{"compound": "Pt9Al2Ge", "space_group": "No. 164", "method": "SevenNet-l3i5 (machine-learned potential)", "softest optical mode frequency at q = 0 (negative if unstable) [1/cm]": -44.21}
{"compound": "bcc Cr", "measured": "a = 2.884 Å (α cI2), density 7160 kg/m³ (300 K)", "method": "PBEsol", "lattice parameter along the a axis [Å]": 2.813, "crystal density [g/cc]": 7.762, "average distance from each atom to its closest neighbor [Å]": 2.436}
{"compound": "V2Cr2Si3B2", "space_group": "No. 65", "method": "PBE", "magnetic moment per atom [Bohr magnetons per atom]": 0.0}
{"compound": "TiNbCN", "space_group": "No. 109", "method": "PBEsol", "lattice parameter along the a axis [Å]": 4.334, "unit-cell edge length c [Å]": 8.704, "crystal density [g/cc]": 6.777, "average distance from each atom to its closest neighbor [Å]": 2.127}
{"compound": "cassiterite (SnO2)", "method": "r2SCAN+rVV10", "self-trapping energy for holes [eV]": 0.18, "self-trapped hole (STH) level above Ev [eV]": 1.09}
{"compound": "Y2ReC2", "space_group": "Pnma", "method": "r2SCAN", "ΔEf [eV/atom]": -0.6}
{"compound": "Zr6CoAl2", "space_group": "No. 189", "method": "r2SCAN, for the best-conducting or the mean polarisation", "energy of the lowest-lying plasmon mode for the most conducting or the mean polarization [eV]": 16.33}
{"compound": "smirnite (Bi2O2(TeO3))", "method": "r2SCAN+D4", "ΔEf [eV/atom]": -1.3}
{"compound": "ZnIn2S4", "space_group": "No. 121", "measured": "ZnIn2S4 ((III)a layered polytype, R3m): density 4.38 g/cm³", "method": "r2SCAN+rVV10", "crystal density [g/cc]": 4.33, "energy relative to competing phases [meV/atom]": 192, "cohesive energy per atom [eV/atom]": 3.40}
{"compound": "Ra2MnO4", "space_group": "No. 42", "method": "r2SCAN", "ΔEf [eV/atom]": -2.5}
{"compound": "Sn3N4", "space_group": "No. 173", "method": "PET-OMAD-S (machine-learned potential)", "remark": "without LO-TO splitting", "ω_max(Γ) [1/cm]": 754}
{"compound": "TaSiAs", "space_group": "No. 129", "measured": "volume 16.03 Å³/atom (diffraction)", "method": "r2SCAN", "cell volume per atom [A^3/atom]": 16}
{"compound": "CrSbO3", "space_group": "No. 160", "system": "double counting: following, kelvin: 600", "method": "PBEsol+DMFT at 600 K", "magnetic-ion contribution to the states at the poorer edge of the DMFT gap (0 if there is no gap or a wide band sets it) [%]": 71, "DMFT lasting moment m averaged over the Cr sites [μB]": 2.9}
{"compound": "BiTeI", "space_group": "No. 156", "measured": "optical gap 0.46 eV (light polarised E parallel to c, possibly direct transition)", "method": "r2SCAN with spin-orbit coupling", "r2SCAN+SOC band gap [eV]": 0.18}
{"compound": "zinc-blende ZnSe", "space_group": "F-43m", "system": "+2.4% biaxial strain in the (001) plane, other dimensions held", "method": "Stillinger-Weber (force field)", "softest optical mode frequency at q = 0 (negative if unstable) [1/cm]": 322.2}
{"compound": "zinc-blende GaSb", "space_group": "F-43m", "system": "-1% uniaxial strain along [001]", "method": "PBE", "strain-induced change in total energy [meV/atom]": 0.447, "uniaxial tensile stress (negative in compression) [GPa]": -0.491}